First-principles data

r2SCAN+U gives Cs2MnF4 (I4/mmm) (at 300 K) a phonon frequency below which 50% of the heat is carried of 35 cm^-1 and a phonon frequency below which 90% of the heat is carried of 205 cm^-1.

As measured, C8H6N2O5W (P-1) has a volume of 12.31 Å³/atom (153 K, diffraction). r2SCAN+rVV10 gives C8H6N2O5W (P-1) a V/N of 12 Å³/atom.

DFT-PBEsol predicts that cubic ZrFeIrIn (F-43m, no. 216) (in the TiFeIrIn lattice) has a lowest zone-centre optic mode frequency (negative when imaginary) of 206.2 cm^-1.

DFT (r2SCAN) predicts that monoclinic Cu2GeSe3 (Cc, no. 9) has a germanium electric field gradient (V_zz) of -6.17 ×10²¹ V/m², a Ge quadrupolar asymmetry parameter η_Q of 0.79, an absolute value of the nuclear quadrupole coupling constant of germanium of 29.3 MHz and a frequency of the uppermost Ge NQR line of 4.62 MHz.

DFT (r2SCAN) predicts that CrRh4CuGa2 (P4/mmm) has a largest magnetic moment from the spin density integrated over an atomic sphere of 2.63 μ_B.

DFT (r2SCAN) gives tetragonal Ti6ZnSn (P4/mmm, no. 123) (under biaxial strain of -1.5% in the (001) plane) a (001) out-of-plane strain of 1.591 %.

r2SCAN+rVV10 with HSE06 band edges gives Fm-3m CaSe(100) on P-31m CdAs2O6(10-10), fit 2 a band offset VBM(CaSe) − VBM(CdAs2O6) of 3.32 eV and a band offset CBM(CaSe) − CBM(CdAs2O6) of 1.95 eV.

DFT (r2SCAN) gives hexagonal YFeCo3B (P6/mmm, no. 191) a density of states at the Fermi level of 0.69 per eV per atom.